Ca2ZnGa (Fm-3m) / r²SCAN / plasma frequency 5.54 eV / rms Fermi velocity 8.04 ×10⁵ m/s / resistivity times mean free path 13.3 ×10⁻¹⁶ Ω m²
BaAu2O4 (I41/a), +2.4% uniaxial strain along [001] / r²SCAN+D3(BJ)-ATM / computed band gap 1.72 eV
manganese(II) metaphosphate (MnP2O6) (#15) / r²SCAN+U / volume 12.7 Å³/atom; vs experiment: volume = 12.59 Å³/atom (diffraction)
W2Pd3Pt4 (C2/m) / r²SCAN / electrons per atom (filled shells, W 5d) 4.8 / band centre from the Fermi level (filled shells, W 5d) -3.50 eV / electrons per atom (filled shells, Pd 4d) 9.2 / band centre from the Fermi level (filled shells, Pd 4d) -3.55 eV / electrons per atom (filled shells, Pt 5d) 8.9 / band centre from the Fermi level (filled shells, Pt 5d) -3.99 eV
Yb5Pb3 (#193) / r²SCAN / formation energy -0.65 eV/atom; vs experiment: formation enthalpy = -462 kJ/mol (298 K, Knudsen effusion mass spectrometry)
SrMn6Ge6 (#65) / r²SCAN (remark: metallic, and in good metals electrons carry most of the heat) / bulk over shear modulus 1.57 / longitudinal sound speed 4.21 km/s / transverse sound speed 2.47 km/s / mean sound speed 2.73 km/s / Debye temperature 317 K / minimum lattice thermal conductivity 0.77 W/(m K)
La2Pt2Zn (#127) / r²SCAN / states at the Fermi level per eV per atom of its element (La 5d) 0.94 / states at the Fermi level per eV per atom of its element (La 4f) 0.10 / states at the Fermi level per eV per atom of its element (Pt 5d) 0.14 / states at the Fermi level per eV per atom of its element (Zn 3d) 0.005
Au5Zn4Ge (#123) / r²SCAN / nearest neighbours (Au–Zn) 2.73 Å / nearest neighbours (Au–Ge) 2.91 Å
BaLa2Ag2In2 (#166) / r²SCAN / width of hyperbolic range 0.00 eV / mean interband ε2 from 800 to 2500 nm 24
(010) TaVO4 surface (#12), half a layer of TaVO4 termination above TaVO4 / r²SCAN+U / filled surface states above valence top 0.23 eV / empty surface states below conduction bottom 0.20 eV / tensile surface stress averaged over directions 2.2 N/m
LaTaSn (#129) / r²SCAN / mean Bader basin volume (La) 26.6 Å³ / mean Bader basin volume (Ta) 21.2 Å³ / mean Bader basin volume (Sn) 31.6 Å³
P3Cl14Br (#87) / r²SCAN / computed smallest direct gap 2.179 eV